{"formula": "Na5Mn2AlF12", "sg": "P-1", "xc": "HSE06, on the structure from r²SCAN+U, of the electrons alone, at long wavelengths", "refr. index": 1.396, "n_max − n_min": 0.010}
{"formula": "KTP-type potassium titanyl arsenate", "measured": "size of the birefringence 0.0863 (at 1064 nm)", "xc": "HSEsol", "remark": "of the electrons alone, at long wavelengths", "refr. index": 1.80, "n_max − n_min": 0.0963}
{"formula": "chalcopyrite ZnSnP2", "sg": "I-42d", "xc": "PBE0", "remark": "of the electrons alone, at long wavelengths", "refr. index": 3.06, "n_max − n_min": 0.0138}